FeIrPt6 (I4/mmm, tetragonal) | PET-OMat-S (machine-learned potential) (remark: without LO-TO splitting) | highest phonon wavenumber at q = 0 (without LO–TO splitting): 209 1/cm
TaW3S7Te (P1, triclinic) | optB88-vdW (remark: doubtful) | density of states within about 0.4 eV of the Fermi energy: 0.290 states/eV per atom
Hf2Ni (I4/mcm, tetragonal) | HSE06 hybrid DFT | calculated energy gap: 0.00 eV; vs observed: band gap 0 eV (C16, a metal, no gap)
C6Al2Cl10N2S4 (P-1, triclinic), pressure: 6 GPa | HSE06+D3 | cell volume per atom: 17.5 A^3/atom; vs observed: C6Al2Cl10N2S4 (P-1) at ambient pressure: volume 22.63 Å³/atom (293 K, diffraction)